tetragonal AgMg2InSe4 (silver magnesium indium selenide) in I-42m, no. 121, N atom occupying a Se lattice site (NSe); DD-RSH-CAM (remark: further charges may be stable); E(+/0) - E_VBM: 0.63 eV; E_CBM - E(+/0): 2.26 eV; E(0/-) - E_VBM: 0.96 eV; E_CBM - E(0/-): 1.93 eV
monoclinic BaAuO2 (barium gold oxide) in C2/m, no. 12; DFT-r2SCAN; ΔEf: -1.63 eV atom⁻¹
monoclinic BaCoGaN2 (barium cobalt gallium nitride) in C2/c, no. 15; DFT-r2SCAN; largest atom-resolved magnetic moment: 1.63 Bohr magnetons; magnetic polarization J: 0.00 T; energy of the lowest non-ferromagnetic order relative to the ferromagnetic state: -10 meV per magnetic atom
cubic Mn-Ir-Ga compound Mn6IrGa in Fm-3m, no. 225; DFT-r2SCAN (remark: the magnetic order is undecided); largest atom-resolved magnetic moment: 3.84 Bohr magnetons; magnetic polarization J: 0.66 T; magnitude of the spin polarisation P at the Fermi energy: 4 %; energy of the lowest non-ferromagnetic order relative to the ferromagnetic state: -183 meV per magnetic atom
hexagonal Ba-Pt-Au-Zn compound Ba4Pt2AuZn in P-6m2, no. 187, +0.8% (11-20) biaxial strain; DFT-HSE06; computed energy gap: 0.00 eV
antiperovskite Cr3AsN; DFT-r2SCAN; bulk modulus: 153 GPa
monoclinic LaNbO4 (lanthanum niobium oxide) in P21/c, no. 14; MACE-MPA-0+D3(BJ) (machine-learned potential); mean atomic volume: 14.2 Å^3/atom [measured: LaNbO4 (C2/c): volume 13.95 Å³/atom (diffraction)]
amorphous silicon lanthanum oxynitride (Si0.79La0.21O1.426N0.313); DFT-r2SCAN (remark: a learned potential made the glass); energy of formation per atom: -2.699 eV atom⁻¹